Simulation summary

Formula, Symmetry, Case, Theory, Result, measured
wurtzite ZnTe, P63mc, +3% uniaxial strain along [0001], PBEsol, cell volume per atom 28 A^3/atom, unstrained ZnTe (P63mc): volume 27.59 Å³/atom (diffraction)
tetragonal K3NiH5, "P4/mbm, No. 127", -, r2SCAN, mean atoms-in-molecules (AIM) charge on K 0.80 e; mean atoms-in-molecules (AIM) charge on Ni 0.20 e; mean atoms-in-molecules (AIM) charge on H -0.52 e, -
Ca3InO, Pm-3m, (211) surface, r2SCAN, specific surface energy 0.9 J m⁻², -
triclinic CdAl2SeTe3, "P1, No. 1", -, PBEsol, lowest zone-centre optic mode frequency (negative when imaginary) 51.68 cm^-1; direction-averaged optical dielectric constant 7.988; long-wavelength index of refraction (isotropic average) 2.826, -
trigonal ZnMnSnF6, "P-31c, No. 163", -, r2SCAN+U, magnetisation μ_0M 0.45 T, -
Pd4Sb, I4/m, -, r2SCAN, unscreened plasma energy of the conduction electrons 5.86 eV; minimum Drude plasma frequency over polarization directions 5.72 eV; −Re(ε)/Im(ε) at a wavelength of 633 nm 0.41; solar absorptance of an opaque sample 35 %; visible transmittance T_vis at a film thickness of 10 nm 30 %; width of the photon-energy range with hyperbolic dispersion 0.00 eV, -
rhombohedral MoRe7Fe4(10-11), "R3m, No. 160", -, r2SCAN, specific surface energy 3.0 J m⁻², -
monoclinic CsMgVO4, "P21/m, No. 11", -, r2SCAN with spin–orbit coupling, spin splitting ΔE_VB 0.00 meV; linear-in-k valence-band spin-splitting parameter 0.00 eV Å; conduction-band spin splitting 0.00 meV; coefficient α of the linear-in-k spin splitting in the conduction band 0.00 eV Å, -
rhombohedral CrTe2F, "R-3m, No. 166", -, r2SCAN+rVV10, cell volume per atom 26 A^3/atom, -
trigonal BaPtTeO6(0001), "P312, No. 149", "terminated by a half-occupied layer of Ba over 3 O, from the bulk band edges", HSE06, surface IP 4.2 eV, -
tetragonal Y2NiIr3Si4, "P-4m2, No. 115", -, r2SCAN, K_0 177 GPa, -
Co2AgAl3, P4/mmm, -, HSE06, computed E_gap 0.0 eV, -